Calculations on BaPdGe₃ in I4mm with r2SCAN yield a vibrational contribution to the entropy at 50 K of 24.5 J/(mol K), a vibrational contribution to the entropy at 100 K of 76.0 J/(mol K), a vibrational contribution to the entropy at 200 K of 150.5 J/(mol K), a vibrational contribution to the entropy at 298 K of 197.5 J/(mol K), a vibrational contribution to the entropy at 600 K of 283.0 J/(mol K) and a vibrational contribution to the entropy at 1000 K of 346.5 J/(mol K).

Calculations on Sc₁₂Co₆Ag in Im-3 with r2SCAN yield a distance to the convex hull of 72 meV per atom, an atomisation energy per atom of 4.34 eV/atom, a DOS at the Fermi level of 0.72 per eV per atom, an unrenormalized Sommerfeld coefficient γ0 of 32.3 mJ/(mol K²) and a crystallographic density Dx of 4.63 g/cc.

Calculations on BeFeSiO4 in R3 with r²SCAN+U, quasi-harmonic to first order, at constant pressure, with the electrons' part, if any yield a r2SCAN+U isobaric heat capacity at 300 K of 111.3 J/(mol K).

Calculations on PdNiAuIn in Pmmm (-2% biaxial strain in the (001) plane) with PBEsol+DMFT (remark: doubtful: the k-mesh, or the interpolation on it, may be too coarse) yield an electronic specific heat coefficient Cel/T of 3.896 mJ/(mol K²).

Calculations on TbMn2Ge2 in I4/mmm with r2SCAN yield a distance to the convex hull of 0.0 meV per atom, a DOS at the Fermi level of 0.49 per eV per atom, an unrenormalized Sommerfeld coefficient γ0 of 5.75 mJ/(mol K²), a crystallographic density Dx of 7.59 g/cc and a net magnetisation without the 4f contribution of 0.00 μB per formula unit.

With PBEsol+DMFT, we obtain for ZrSc₃Co₈Al₄ in Pm-3m an electronic specific heat coefficient Cel/T of 52.00 mJ/(mol K²).

With r²SCAN+rVV10, we obtain for Ba6Se5 in C2/m a distance to the convex hull of 34 meV per atom, an atomisation energy per atom of 4.59 eV/atom, a DOS at the Fermi level of 0.40 per eV per atom, an unrenormalized Sommerfeld coefficient γ0 of 10.3 mJ/(mol K²) and a crystallographic density Dx of 4.73 g/cc.

Calculations on Mo₂Fe₂₁B₆ in Fm-3m with r2SCAN yield a distance to the convex hull of 64 meV per atom, an atomisation energy per atom of 5.16 eV/atom, a DOS at the Fermi level of 0.43 per eV per atom, an unrenormalized Sommerfeld coefficient γ0 of 29.3 mJ/(mol K²) and a crystallographic density Dx of 7.84 g/cc.

Calculations on MnPd₁₂Cu₃ in P4/mmm with r2SCAN yield a distance to the convex hull of 8 meV per atom, an atomisation energy per atom of 4.15 eV/atom, a DOS at the Fermi level of 0.92 per eV per atom, an unrenormalized Sommerfeld coefficient γ0 of 34.7 mJ/(mol K²) and a crystallographic density Dx of 11.04 g/cc.

With PBEsol+DMFT, we obtain for Co2NbSi2 in Fmmm an electronic specific heat coefficient Cel/T of 6.640 mJ/(mol K²).

Experimentally, YAlO3 (Pnma) has a linear thermal expansion coefficient of 8.2 10⁻⁶/K and a heat capacity of 91.3 J/(mol K) (298 K, quoted from Aggarwal et al.). With PET-OMAD-S (machine-learned potential), we obtain for YAlO₃ in P2₁/m a lowest q = 0 optical phonon frequency ν_opt (minus sign if imaginary) of 104.3 cm-1, a mean linear thermal expansivity at 300 K of 3.654 10⁻⁶/K, a mode-averaged Grüneisen parameter at T = 300 K of 0.631, an isobaric heat capacity at 300 K of 91.70 J/(mol K) and a S at 298.15 K of 83.75 J/(mol K).

Calculations on Nb3CuFe2 in P4/mmm with PBEsol+DMFT yield an electronic specific heat coefficient Cel/T of 43.728 mJ/(mol K²).

With r2SCAN, we obtain for CaMnAs₂ in Fmm2 a distance to the convex hull of 9 meV per atom, an atomisation energy per atom of 3.66 eV/atom, a DOS at the Fermi level of 0.05 per eV per atom, an unrenormalized Sommerfeld coefficient γ0 of 0.44 mJ/(mol K²) and a crystallographic density Dx of 4.79 g/cc.

With PBEsol+DMFT, we obtain for MgPd₅In₂ in I4/mmm an electronic specific heat coefficient Cel/T of 5.432 mJ/(mol K²).

With r2SCAN, we obtain for Mg₄Ag₃In in P4/mmm a distance to the convex hull of 10 meV per atom, an atomisation energy per atom of 2.41 eV/atom, a DOS at the Fermi level of 0.27 per eV per atom, an unrenormalized Sommerfeld coefficient γ0 of 5.04 mJ/(mol K²) and a crystallographic density Dx of 5.84 g/cc.

With r2SCAN, we obtain for TiCoRhGa in F-43m a distance to the convex hull of 10 meV per atom, an atomisation energy per atom of 5.14 eV/atom, a DOS at the Fermi level of 0.31 per eV per atom, an unrenormalized Sommerfeld coefficient γ0 of 2.96 mJ/(mol K²) and a crystallographic density Dx of 8.71 g/cc.

Calculations on Ti₂TaGe₃ in Pmmm with PBEsol+DMFT yield an electronic specific heat coefficient Cel/T of 12.576 mJ/(mol K²).

With r2SCAN, we obtain for TaFeSi in Pnma a distance to the convex hull of 0.0 meV per atom, an atomisation energy per atom of 6.29 eV/atom, a DOS at the Fermi level of 0.57 per eV per atom, an unrenormalized Sommerfeld coefficient γ0 of 4.02 mJ/(mol K²), a crystallographic density Dx of 10.75 g/cc and a formation energy per atom including spin-orbit coupling of -0.528 eV/atom.

Calculations on Ca₂PtGe₃ in P6/mmm with r2SCAN yield a distance to the convex hull of 0.0 meV per atom, an atomisation energy per atom of 4.40 eV/atom, a DOS at the Fermi level of 0.23 per eV per atom, an unrenormalized Sommerfeld coefficient γ0 of 3.30 mJ/(mol K²), a crystallographic density Dx of 6.25 g/cc and a formation energy per atom including spin-orbit coupling of -0.807 eV/atom.

Calculations on Co₃Al₄ in R3m with PBEsol+DMFT yield an electronic specific heat coefficient Cel/T of 52.654 mJ/(mol K²).

With r2SCAN, we obtain for NbW₂Mo₃ in Cmmm a distance to the convex hull of 23 meV per atom, an atomisation energy per atom of 6.60 eV/atom, a DOS at the Fermi level of 0.43 per eV per atom, an unrenormalized Sommerfeld coefficient γ0 of 6.12 mJ/(mol K²), a crystallographic density Dx of 12.9 g/cc and a formation energy per atom including spin-orbit coupling of -0.044 eV/atom.

Calculations on Zr₂TaRh in P4/mmm with PBEsol+DMFT yield an electronic specific heat coefficient Cel/T of 8.284 mJ/(mol K²).

Calculations on Ta₄Mo₅ in I4/mmm with r2SCAN yield a distance to the convex hull of 79 meV per atom, an atomisation energy per atom of 6.78 eV/atom, a DOS at the Fermi level of 0.51 per eV per atom, an unrenormalized Sommerfeld coefficient γ0 of 10.80 mJ/(mol K²), a crystallographic density Dx of 13.4 g/cc and a formation energy per atom including spin-orbit coupling of -0.124 eV/atom.

Calculations on La₆Ir₃Ga in P2₁/m with r2SCAN yield a distance to the convex hull of 25 meV per atom, an atomisation energy per atom of 5.48 eV/atom, a DOS at the Fermi level of 0.60 per eV per atom, an unrenormalized Sommerfeld coefficient γ0 of 14.1 mJ/(mol K²), a crystallographic density Dx of 8.20 g/cc and a formation energy per atom including spin-orbit coupling of -0.672 eV/atom.